Simulation summary

Formula & Space group & System & measured & Method & Remark & Result \\
\hline
Sc4Ni6SiGe & P-3m1 & -1.6% uniaxial strain along [11-20] & - & r²SCAN & - & density of states within about 0.4 eV of the Fermi level 0.553 states/eV per atom; energy relative to the unstrained cell 2.787 meV/atom; uniaxial stress, positive in tension -4.083 GPa \\
HfV2SiC4 & P3m1, No. 156 & lattice fixed to that of HfCr2SiC4 & - & HSE & - & lowest optical phonon at the zone centre (negative if imaginary) 89.33 cm⁻¹ \\
B substituting for Ge or Si at the SiO2/Si0.75Ge0.25(001) interface & - & sheet concentration of 1.66×10¹⁴ atoms/cm² & - & r²SCAN & includes band bending; an idealized interface; this method failed its lab check & potential step from the dopant (rise of SiO2's bands against Si0.75Ge0.25's) 0.49 eV \\
Y2Au2Sn & P42/mnm & - & - & r²SCAN & - & volume 23.4 Å³/atom \\
YZnGa5 & P4/mmm, No. 123 & - & - & r²SCAN & - & width of hyperbolic range 0.00 eV; mean interband ε2 from 800 to 2500 nm 65 \\
C6H8N10 & P21/c, No. 14 & - & - & r2SCAN+rVV10 & - & distance to the next valence band 0.00 eV \\
cubic K2LiAlF6 & Fm-3m & electrons & - & HSE06 with spin–orbit coupling & - & Seebeck coefficient at 900 K (doping 1e+18 per cm³) -561 μV/K; Seebeck coefficient at 900 K (doping 1e+19 per cm³) -364 μV/K; Seebeck coefficient at 900 K (doping 1e+20 per cm³) -178 μV/K \\
Ba2Cu2CoO2S2 (101) surface & I4/mmm, No. 139 & terminated by half a layer of O, with Ba beneath, from the bulk band edges & - & HSE & - & surface ionization energy 3.70 eV \\
TiSSe & P-3m1, No. 164 & randomly mixed alloy & - & r2SCAN+rVV10 & - & formation energy -1.41 eV/atom \\
KPa(AsO4)2 & P-3m1 & - & - & r²SCAN & - & formation energy -2.19 eV/atom \\
Ba3ZnPtO6 & R-3c, No. 167 & Pt monovacancy (V_Pt) & - & r2SCAN with HSE06 band edges & further charges may be stable & transition level above valence band (+2/0) 0.29 eV; transition level below conduction band (+2/0) 4.02 eV; transition level above valence band (0/-3) 0.77 eV; transition level below conduction band (0/-3) 3.54 eV; transition level above valence band (-3/-4) 1.60 eV; transition level below conduction band (-3/-4) 2.71 eV \\
ordered Sc0.25Ga0.25Al0.5N & P3m1, No. 156 & -1.5% strain applied along the [0001] axis & - & MACE-MPA-0 (machine-learned potential) & - & volume 11.8 Å³/atom \\
ordered Na0.5Li1.5Si3 & Pnma, No. 62 & electrons in the conduction band & - & HSE06 with spin–orbit coupling & - & highest power factor over relaxation time (300 K) 15 ×10¹⁰ W/(m K² s); highest power factor over relaxation time (600 K) 30 ×10¹⁰ W/(m K² s); highest power factor over relaxation time (900 K) 45 ×10¹⁰ W/(m K² s) \\
Cu2GaBSe4 & I-4, No. 82 & neutral Ga monovacancy (V_Ga) & - & r2SCAN+rVV10 & - & change of the net moment by a vacancy 0.00 μB \\
C4H14N2O6S2Zn & C2/c, No. 15 & - & - & r2SCAN+rVV10 & - & mean Bader basin volume (N) 13.4 Å³; mean Bader basin volume (H) 5.0 Å³; mean Bader basin volume (Zn) 10.8 Å³; mean Bader basin volume (C) 8.2 Å³; mean Bader basin volume (O) 16.8 Å³; mean Bader basin volume (S) 13.8 Å³ \\
olivine-type NaSmGeO4 & - & - & NaSmGeO4 (Pna21): volume 14.31 Å³/atom (diffraction) & r²SCAN & - & volume 14.5 Å³/atom \\